DFT results

According to r²SCAN, Pr3SbO7 (space group Cmcm, #63) has a hole mass (along b) of 1.0 m_e, a hole mass (along a) of 2.5 m_e and a hole mass (along c) of 5.6 m_e.
At the r2SCAN+rVV10 level, C8H10MnN12 (space group P-1, #2) shows a hole mass (along a) of 1.7 m_e.
At the r2SCAN+rVV10 level, Fr2FeSe2 (space group Ibam, #72) shows a hole mass (along a) of 7.5 m_e and a hole mass (along c) of 22 m_e.
At the r2SCAN+rVV10 level, Pb2Pt3O8 (space group C2/m, #12) shows a hole mass (along a) of 0.77 m_e, a hole mass (normal to the ab plane) of 2.5 m_e and a hole mass (along b) of 5.3 m_e.
At the r2SCAN+rVV10 level, C5H6LiN3O3 (space group P21/c, #14) shows a hole mass (along b) of 8.6 m_e.
At the r2SCAN+rVV10 level, C6H6O6U (space group Pnnm, #58) shows a hole mass (along c) of 1.6 m_e, a hole mass (along a) of 39 m_e and a hole mass (along b) of 40 m_e.
At the r2SCAN+U level, FeBPO4(OH)2 (space group P3221, #154) shows a hole mass (along c) of 4.8 m_e.
At the r2SCAN+U level, SrCrO3 (space group P21/m, #11) shows a hole mass (along b) of 2.5 m_e and a hole mass (along [101]) of 2.5 m_e.
At the r2SCAN+rVV10 level, ε-GaTe shows a hole mass (in the ab plane) of 0.89 m_e and a hole mass (along c) of 0.12 m_e. Experimentally, GaTe (C2/m) has a hole mass of 0.6 m_e (single crystal, density-of-states mass from a fit to Hall data). Experimentally, GaTe (monoclinic, C2/m) has a hole mass of 1.34 m_e.
At the r²SCAN level, CaLuF5 (space group C2/c, #15) shows a hole mass (at 19° from [101]) of 11 m_e and a hole mass (at 3° from [10−1]) of 37 m_e.
At the r2SCAN+rVV10 level, C5H6F6O2 (space group P1, #1) shows a hole mass (at 12° from the normal to the ab plane) of 12 m_e and a hole mass (along a) of 43 m_e.
At the r²SCAN level, K3HF2 (space group Immm, #71) shows a hole mass (along b) of 1.4 m_e and a hole mass (along a) of 2.4 m_e.
According to r²SCAN, BaSr4Ti5O15 (space group P4/mmm, #123) has a hole mass (in the ab plane) of 1.9 m_e and a hole mass (along c) of 2.6 m_e.
According to r2SCAN+U, CaMnO3 (space group Pnma, #62) has a hole mass (along b) of 5.6 m_e, a hole mass (along a) of 5.8 m_e and a hole mass (along c) of 7.6 m_e.
At the r2SCAN+rVV10 level, C12H16N2NiO8 (space group P-1, #2) shows a hole mass (at 2° from a) of 4.4 m_e and a hole mass (at 11° from the normal to the ab plane) of 17 m_e.
According to r2SCAN+rVV10, KMo2O2F9 (space group P2/c, #13) has a hole mass (at 3° from a) of 10 m_e, a hole mass (along b) of 16 m_e and a hole mass (at 3° from the normal to the ab plane) of 22 m_e.
According to r²SCAN, Y3O4Cl (space group Cmcm) has a hole mass (along a) of 1.5 m_e, a hole mass (along b) of 2.0 m_e and a hole mass (along c) of 5.3 m_e.
According to r²SCAN, Pb7TeO13 (space group R3m, #160) has a hole mass (in the ab plane) of 2.4 m_e.
At the r2SCAN+rVV10 level, NaH2Cl3 (space group P21/m, #11) shows a hole mass (along b) of 1.2 m_e and a hole mass (along a) of 5.6 m_e.
According to r²SCAN, Sr2AmSbO6 (space group P21/c) has a hole mass (along b) of 3.3 m_e, a hole mass (at 6° from c) of 3.9 m_e and a hole mass (at 6° from the normal to the bc plane) of 8.7 m_e.
According to r2SCAN+rVV10, CuGaICl3 (space group P1, #1) has a hole mass (at 6° from [1−10]) of 2.6 m_e, a hole mass (at 11° from the normal to the ab plane) of 9.0 m_e and a hole mass (at 12° from [110]) of 30 m_e.
At the r2SCAN+U level, double perovskite La2NiMnO6 (space group P21/c, #14) shows a hole mass (along b) of 0.75 m_e, a hole mass (along a) of 0.80 m_e and a hole mass (normal to the ab plane) of 2.8 m_e.
According to r2SCAN+rVV10, NaRuCl6 (space group R-3m, #166) has a hole mass (in the ab plane) of 3.5 m_e and a hole mass (along c) of 3.7 m_e.
At the r²SCAN level, AgScSeS (space group Cm, #8) shows a hole mass (along b) of 0.20 m_e, a hole mass (at 4° from [101]) of 0.47 m_e and a hole mass (at 4° from [10−1]) of 1.2 m_e.